| Element | First ionisation energy (eV) |
|---|---|
| manganese | 7.43 |
| iron | 7.90 |
| cobalt | 7.88 |
| nickel | 7.64 |
| copper | 7.73 |
| zinc | 9.39 |
| gallium | 6.00 |
| germanium | 7.90 |
| arsenic | 9.79 |
| selenium | 9.75 |